Calculated properties

| Formula | Symmetry | System | lab value | Method | Remark | Result |
|---|---|---|---|---|---|---|
| Pnnm CuSe2(001) on Cmcm InVO4(011) | - | - | - | r2SCAN+rVV10 | this method failed a lab check: work of separation | W_sep 0.55 J m⁻² |
| orthorhombic CdSrBaAs2 (1 0 0) surface | No. 36 | 9.0 Å film | - | CHGNet 0.3.0+D3(BJ) (machine-learned potential) | - | surface energy per unit area 0.61 J m⁻² |
| a-GeO2 | - | silver in an interstitial position, mean over sites | - | HSE06 | this method missed its lab check; a learned potential made the glass | vertical level position in the gap measured from E_V, charge change +2 to +1 1.50 eV; vertical trap depth below the conduction band edge for q = +2 → +1 3.73 eV; vertical level position in the gap measured from E_V, charge change 0 to +1 2.24 eV; vertical trap depth below the conduction band edge for q = 0 → +1 2.99 eV; vertical level position in the gap measured from E_V, charge change -1 to 0 2.43 eV; vertical trap depth below the conduction band edge for q = -1 → 0 2.80 eV |
| orthorhombic ZnSr2BaO4 | No. 63 | - | - | r2SCAN shifted to the HSE06 gap | - | RI (long-wavelength limit) 1.89; ε_∞ 3.56; real part of the complex refractive index at 589 nm 1.92; long-wavelength birefringence 0.037; double refraction for 589 nm light 0.041; Abbe number (ν_d) 33 |
| V6AgNi | Pm-3 | - | - | PET-OMat-S (machine-learned potential) | - | lowest optical phonon frequency at Γ (imaginary shown as negative) 125.8 cm⁻¹ |
| amorphous silicon-carbon-oxygen-hydrogen (11 at.% Si, 59 at.% C, 10 at.% O and 20 at.% H, density 2.711 g/cm³) | - | - | - | r2SCAN+rVV10 | a learned potential made the glass; the glass is under strong stress | cell pressure 12.3 GPa |
| tetragonal Ga2AuPt2 | No. 127 | - | - | r2SCAN | - | mean atomic volume 15.7 Å3/atom |
| LiGaCrO4 | C2/c | - | - | r2SCAN+U | - | magnetic moment 0.29 μ_B/atom |
| rhombohedral LaSr2F7 | No. 160 | - | - | r2SCAN | - | 5d-projected electron count per La site in the occupied bands 0.9; occupied La 5d band center relative to the valence band maximum -2.84 eV; 4f-projected electron count per La site in the occupied bands 0.2; occupied La 4f band center relative to the valence band maximum -2.13 eV; 2p-projected electron count per F site in the occupied bands 5.7; occupied F 2p band center relative to the valence band maximum -1.86 eV |
| tetragonal IrNiYGe2 | No. 119 | - | - | r2SCAN | - | ρλ along the worst axis 26.7 ×10⁻¹⁶ Ω m² |
| cubic Laves phase Co2Ti | - | - | - | SevenNet-0 (machine-learned potential) | - | lowest optical phonon frequency at Γ (imaginary shown as negative) 75.13 cm⁻¹ |
| tetragonal copper gallium telluride (110) on tetragonal copper indium diselenide (110) | - | - | - | r2SCAN+rVV10 | - | W_sep 1.04 J m⁻²; minimum interfacial distance 2.37 Å; dipole-induced potential shift at the interface -0.109 eV |
| orthorhombic Ba2OF2 | No. 72 | - | - | r2SCAN | - | average net Bader charge per Ba atom 1.59 e; average net Bader charge per O atom -1.43 e; average net Bader charge per F atom -0.87 e |
| monoclinic SnCd2Rb2Te4 | No. 12 | - | - | LDA | - | theoretical VBM–CBM gap 0.80 eV |
| HfRh | Immm | - | HfRh (Pm-3m): volume = 16.80 Å³/atom (diffraction) | r2SCAN | - | mean atomic volume 17.6 Å3/atom |
| Pm-3m HfRu(110) on Fm-3m CdF2(110), fit 3 | - | - | - | r2SCAN+rVV10 | - | minimum interfacial distance 2.06 Å; dipole-induced potential shift at the interface 0.781 eV |
| orthorhombic NH4CsF2 | No. 62 | fluorine antisite on the nitrogen site, in equilibrium with the phases into which the crystal would decompose | - | r2SCAN with HSE06 band edges | further charges may be stable | charge-state +2 formation energy (E_F at the VB maximum) -6.91 eV |
| triclinic PtPdSe2O6 | No. 2 | -1% uniaxial strain along [001] | - | HSE06+BSE | - | lowest optically allowed excitonic transition energy 2.352 eV |
| triclinic CoLi8O5F | No. 1 | - | - | r2SCAN+U | - | mean atomic volume 9.4 Å3/atom |
| triclinic CoMn2Ti3P6O24 | No. 1 | - | - | r2SCAN+U | - | formation energy relative to the convex hull 15 meV/atom; calculated density 3.29 g cm⁻³ |
| trigonal InGeTe3 | No. 162 | nanosheet, 1 layer | - | rVV10 | - | energy of cleavage 0.38 J m⁻² |
| monoclinic IGZO | No. 10 | missing indium atom adjacent to a lithium substitutional on zinc, an ordered alloy | - | HSE06 | Li_Zn–v_In(-4) may not be converged; Li_Zn–v_In can rearrange into a lower defect; shallow levels aren't counted | min. stable charge state -4 e |
| Al3.733Y0.267C3 | No. 166 | randomly substituted solid solution | - | HSE06 | The semilocal gap was 0.06 eV narrower at other k-points than at the end members' valleys, so the gap is too wide by about that | theoretical VBM–CBM gap 1.83 eV |
| orthorhombic VCu3Te2S2 | No. 35 | - | - | r2SCAN | - | elastic tensor component C44 20.3 GPa; elastic tensor component C55 19.4 GPa; elastic tensor component C66 27.7 GPa |